formula & symmetry & case & method & mean atomic volume [Å^3/atom] & experiment \\
\hline
BaSrBr$_{2}$I$_{2}$ & Imma & - & PET-OMat-S (machine-learned potential) & 38.1 & - \\
Mg$_{2}$CrTaN$_{4}$ & P2/m & under uniaxial strain of +0.75% in the [100] direction & hybrid DFT (HSE06) & 10.0 & - \\
Hf2CuN & P63/mmc & - & DFT (r2SCAN) & 14.9 & - \\
BaPd$_{2}$SnS$_{4}$ & C2 & - & DFT (r2SCAN) & 23.0 & - \\
NaMo$_{3}$Si$_{6}$N$_{12}$ & P-62m & - & r2SCAN+rVV10 & 11.1 & - \\
InZr$_{2}$S$_{4}$ & P2/m & - & DFT (r2SCAN) & 25.8 & - \\
Sc$_{8}$P$_{2}$As$_{2}$Bi$_{3}$Sb & C2/m & - & DFT (PBEsol) & 22.2 & - \\
RhSF & P2$_{1}$/c & - & DFT (r2SCAN) & 14.4 & - \\
FeCoAl$_{2}$ & Pmma & - & DFT (r2SCAN) & 11.8 & - \\
BeO$_{2}$ & Pa-3 & -1% biaxial strain parallel to (001) & rMS-RPBEl & 6.7 & - \\
AgAu$_{3}$In & C2/c & - & DFT (LDA) & 17.3 & - \\
KNaPuCl$_{6}$ & Cm & +2% biaxial strain parallel to (001) & DFT (PBEsol) & 29.5 & - \\
CdGa$_{2}$SnO$_{6}$ & C2/c & - & MACE-MPA-0 (machine-learned potential) & 14.4 & - \\
YNiAuZn & R3m & +1.5% biaxial strain in the (0001) plane & SevenNet-l3i5 (machine-learned potential) & 18.8 & - \\
C$_{4}$H$_{10}$Br$_{2}$CuN$_{10}$ & P-1 & - & r2SCAN+rVV10 & 10.5 & volume 11.06 Å³/atom (295 K, diffraction) \\
La$_{2}$FePtO$_{6}$ & P-1 & - & r2SCAN+U & 12.7 & - \\
YbPo & Fm-3m & - & DFT (r2SCAN) & 33.7 & volume 35.00 Å³/atom (diffraction) \\
InGa3NP2As & Pmm2 & +3% biaxial strain in the (001) plane & DFT (r2SCAN) & 20.0 & - \\
Ca$_{2}$YCu & Cmcm & - & DFT (r2SCAN) & 32.4 & - \\
Cu$_{2}$In$_{2}$SiS$_{6}$ & Cc & - & r2SCAN+rVV10 & 20.3 & - \\
Ca$_{2}$Pt$_{3}$CuAs$_{4}$ & P-4m2 & - & DFT (r2SCAN) & 18.9 & - \\
Ti4AgAl5 & P4/mmm & +0.8% uniaxial strain along [001] & DFT (r2SCAN) & 16.1 & - \\
CsRbOsO2F4 & Cm & - & DFT (PBEsol) & 17.7 & - \\
Sn$_{7}$Se$_{4}$Te$_{3}$ & R3m & - & DFT (r2SCAN) & 29.3 & - \\
In$_{2}$BiSe & P4/mmm & - & r2SCAN+rVV10 & 27.5 & - \\
Cr3Si-type Nb$_{3}$Al & - & - & DFT (r2SCAN) & 17.4 & - \\
Co$_{4}$CuSe$_{8}$ & F-43m & +0.5% biaxial strain parallel to (111) & PET-OMat-S (machine-learned potential) & 19.1 & - \\
Hg(AsF$_{6}$)F & P2$_{1}$/c & - & r2SCAN+rVV10 & 14.0 & volume 14.90 Å³/atom (150 K, diffraction) \\
C14 ZrAl$_{2}$ & P6$_{3}$/mmc & - & DFT (r2SCAN) & 17.6 & - \\
HfTi$_{3}$C$_{2}$N$_{2}$ & P4/mmm & - & DFT (r2SCAN) & 10.4 & - \\
NbCoP & P-62m & - & MACE-MPA-0 (machine-learned potential) & 12.8 & - \\
CsRb$_{2}$Np$_{3}$S$_{8}$ & R3m & - & r2SCAN+rVV10 & 33.1 & - \\